Simulation summary

formula	space group	system	measured	functional	result
AgGdMg2	I4/mmm, tetragonal	at 1.5 GPa	-	DFT-PBEsol	length of lattice vector a 4.890 angstrom; cell parameter along the c axis 6.954 angstrom; D_calc 6.267 g/cm^3; mean nearest-neighbour distance 3.000 angstrom; shortest Gd–neighbor distance in the first coordination shell 3.000 angstrom; longest Gd bond length in the first coordination shell 3.000 angstrom
Br	I4/mmm, tetragonal	-	Br2 (orthorhombic, Cmce): density = 4.05 g/cm³ (123 K)	rev-vdW-DF2	length of lattice vector a 2.857 angstrom; D_calc 4.683 g/cm^3; mean nearest-neighbour distance 2.857 angstrom
wurtzite-stannite ZnCu2SiSe4	-	Se-site Bi (Bi_Se) (site 3 of 3), 1 in 16	-	DFT-r2SCAN	length of lattice vector a 7.853 angstrom; unit cell dimension b 6.813 angstrom; cell parameter along the c axis 6.470 angstrom; avg. dopant–NN distance (4 neighbors) 2.635 angstrom; relative variation of the volume per atom 2.398 %
Pb3Bi2S6	Cmcm	-	a = 4.09, b = 13.58, c = 20.51 Å (diffraction, on the paper's own axes)	optB88-vdW	length of lattice vector a 4.121 angstrom; unit cell dimension b 13.570 angstrom; cell parameter along the c axis 20.831 angstrom
mu-Co7Nb6	-	at 15 GPa	-	DFT-r2SCAN	length of lattice vector a 4.768 angstrom; cell parameter along the c axis 25.23 angstrom; D_calc 9.729 g/cm^3; mean nearest-neighbour distance 2.462 angstrom; shortest Co–neighbor distance in the first coordination shell 2.343 angstrom; longest Co bond length in the first coordination shell 2.867 angstrom
Y4CoCu3	Pmm2	Mn substituting for Co, 1 in 4	-	DFT-r2SCAN	length of lattice vector a 3.763 angstrom; unit cell dimension b 4.423 angstrom; cell parameter along the c axis 10.33 angstrom; avg. dopant–NN distance (9 neighbors) 2.941 angstrom; relative variation of the volume per atom 2.480 %
Sn2In2Sr3	Immm, orthorhombic	Sn-site Al (Al_Sn), 1 in 10	-	DFT-r2SCAN	length of lattice vector a 4.624 angstrom; unit cell dimension b 4.998 angstrom; cell parameter along the c axis 20.66 angstrom; avg. dopant–NN distance (2 neighbors) 2.702 angstrom; relative variation of the volume per atom -0.218 %
AlGa3B3N7	R3m, rhombohedral	at 12 GPa	-	DFT-r2SCAN	length of lattice vector a 2.877 angstrom; cell parameter along the c axis 49.93 angstrom; D_calc 5.103 g/cm^3; mean nearest-neighbour distance 1.664 angstrom; shortest Al–neighbor distance in the first coordination shell 1.806 angstrom; longest Al bond length in the first coordination shell 1.809 angstrom
MgO	P3m1, trigonal	O-site N (N_O) (site 4 of 6), 1 in 24	-	DFT-r2SCAN	length of lattice vector a 3.273 angstrom; cell parameter along the c axis 15.43 angstrom; avg. dopant–NN distance (4 neighbors) 2.038 angstrom; relative variation of the volume per atom 0.636 %
PoI4	P-1, triclinic	I-site S (S_I) (2-fold site), 1 in 24	-	r²SCAN+D3(BJ)	length of lattice vector a 7.378 angstrom; unit cell dimension b 8.153 angstrom; cell parameter along the c axis 7.948 angstrom; avg. dopant–NN distance (2 neighbors) 2.595 angstrom; relative variation of the volume per atom -1.594 %
SnGe3	P3m1, trigonal	-	-	DFT-r2SCAN	length of lattice vector a 4.149 angstrom; cell parameter along the c axis 13.84 angstrom; D_calc 5.420 g/cm^3; mean nearest-neighbour distance 2.528 angstrom
Pb7SnIr2	Cm, monoclinic	+1.5% biaxial strain in the (001) plane	-	DFT-r2SCAN	length of lattice vector a 9.549 angstrom; unit cell dimension b 9.500 angstrom; cell parameter along the c axis 5.925 angstrom; D_calc 12.07 g/cm^3; mean nearest-neighbour distance 2.853 angstrom; shortest Sn–neighbor distance in the first coordination shell 2.726 angstrom
Ni2PtFe	P4/mmm, tetragonal	-	-	DFT-r2SCAN	length of lattice vector a 3.660 angstrom; cell parameter along the c axis 3.660 angstrom; D_calc 12.47 g/cm^3; mean nearest-neighbour distance 2.588 angstrom
InZn2AgO4	I-42m, tetragonal	-1% uniaxial strain along [110]	-	DFT-r2SCAN	length of lattice vector a 4.732 angstrom; cell parameter along the c axis 9.809 angstrom; D_calc 6.313 g/cm^3; mean nearest-neighbour distance 2.031 angstrom; shortest In–neighbor distance in the first coordination shell 2.066 angstrom; longest In bond length in the first coordination shell 2.068 angstrom